First-principles data

In the lab, ZrO2 (P21/c) shows a band gap of 5.5 eV. At the DFT-r2SCAN level, ZrO2 [Pnma] shows a r2SCAN band gap without spin-orbit coupling of 4.71 eV.
According to DFT (LDA), Fe2CoPt2Ni [P4mm] has a D(E) averaged from about 0.2 eV below to about 0.2 eV above EF of 1.124 states/eV per atom, a degree of spin polarisation around EF of -67.45 % and a largest atomic spin magnetic moment of 2.871 μB.
At the vdW-DF3-opt1 level, an arsenic atom occupying an aluminum lattice site in MoSi2-type Au₂Al (sublattice concentration 1/9) shows a ΔE_sub of 1.69 eV.
At the dielectric-dependent PBE0 level, amorphous Zr₀.₉Ba₀.₁O₁.₉ deposited on GaN (remark: a learned potential made the glass) shows a theoretical gate dielectric bandgap of 5.57 eV.